Computed values

Calculations on monoclinic CCr2Sc2Si2 (C2/m) with LDA yield a calculated band gap of 0.0 eV.
With HSE06, we obtain for hexagonal Ni16OS15 (P-6m2) a calculated band gap of 2.1 eV.
Calculations on monoclinic hafnium tin oxide (HfSnO4) (P2/c) with HSE06 yield a calculated band gap of 5.2 eV.
With HSE06, we obtain for rhombohedral Bi2Te3 (R-3m) a calculated band gap of 0.9 eV. Experiment gives it a band gap of 0.15 eV (rhombohedral tetradymite, spectroscopy).
With r2SCAN, we obtain for ScFe3Ge2 (P63/mmc) a calculated band gap of 0.0 eV.
Calculations on tetragonal intermetallic Nb2FeIr (P4/mmm) with PBEsol yield a calculated band gap of 0.0 eV.
Calculations on BeZnTe2 (Pm) (Pm order with 58% unlike pairs) with PBEsol yield a calculated band gap of 1.8 eV.
With HSE06, we obtain for tetragonal cesium neptunium oxide (Cs4Np3O10) (I4/mmm) a calculated band gap of 0.1 eV.
Calculations on Ta3Mn2Ag (P4/mmm) (on the lattice of Hf3Mn2Ag) with vdW-DF2 yield a calculated band gap of 0.0 eV.
Calculations on monoclinic Cd6S2SeTe3 (Cm) with HSE06 yield a calculated band gap of 1.3 eV.
With HSE06 with spin-orbit coupling, we obtain for orthorhombic cesium selenide (Cs2Se) (Pnma) a calculated band gap of 2.9 eV.
Calculations on orthorhombic intermetallic Nd2Zn5Pb (Cmcm) with r2SCAN (remark: 4f levels left out) yield a calculated band gap of 0.0 eV.
Calculations on orthorhombic F6Hg3O2Pu (Cmmm) with HSE06 yield a calculated band gap of 2.5 eV.
Calculations on monoclinic thallium samarium bismuth selenide (Tl3SmBi2Se6) (C2/m) with HSE06 (remark: 4f levels left out) yield a calculated band gap of 1.2 eV.
Calculations on monoclinic intermetallic W3Ta2TiAl2 (Pm) with HSE12s yield a calculated band gap of 0.0 eV.
Calculations on orthorhombic intermetallic Dy6Co2Al (Immm) with r2SCAN (remark: 4f levels left out) yield a calculated band gap of 0.0 eV.
With HSE06, we obtain for monoclinic neodymium molybdenum oxide (Nd2MoO6) (C2/c) (remark: 4f levels left out) a calculated band gap of 3.5 eV.
With r2SCAN, we obtain for Y3Zr2N4 (C2/m) a calculated band gap of 0.0 eV.
Calculations on rhombohedral As4HgIn4Se (R3m) with GW (G0W0@HSE06) yield a calculated band gap of 0.3 eV.
Calculations on ZnSnBr6 (R-3) with BLYP yield a calculated band gap of 0.4 eV.
Calculations on rhombohedral Cl2Cr3H6NiO6 (R-3m) with HSE06 yield a calculated band gap of 3.7 eV.
With MS-PBEl, we obtain for orthorhombic intermetallic Ta3W6NbMo2 (Immm) a calculated band gap of 0.0 eV.
Calculations on a (010) slab of ytterbium palladium silicide (YbPd2Si) (about 10 Å thick, with Pt for the outermost Pd) with r2SCAN yield a calculated band gap of 0.0 eV.
With PBE0, we obtain for cubic cobalt sulfide (Co3S4) (Fd-3m) a calculated band gap of 2.4 eV.
With MS-B86bl, we obtain for SrGe2Te3 (P-3m1) a calculated band gap of 1.1 eV.
Calculations on rhombohedral lanthanum lithium oxide (LaLiO2) (R-3m) with HSE06 yield a calculated band gap of 4.6 eV.
With LDA, we obtain for monoclinic manganese boride (MnB3) (C2/m) a calculated band gap of 0.0 eV.
Calculations on tetragonal GeIn2S (I-42d) with r²SCAN+rVV10 yield a calculated band gap of 0.4 eV.
With HSE06, we obtain for monoclinic thallium lanthanum neodymium telluride (Tl3La2NdTe6) (C2/m) (remark: 4f levels left out) a calculated band gap of 1.2 eV.
Calculations on tetragonal intermetallic RhPt5 (P4/mmm) (+4.5% biaxial strain in the (001) plane) with PBEsol yield a calculated band gap of 0.0 eV.
With HSE12, we obtain for monoclinic As2Se3 (+1.5% biaxial strain in the (010) plane) a calculated band gap of 2.4 eV. When unstrained As2Se3 (P21/c) is measured, the band gap is 2.1 eV (crystalline).
Calculations on trigonal GeHgO6W (P312) with HSE06 yield a calculated band gap of 3.1 eV.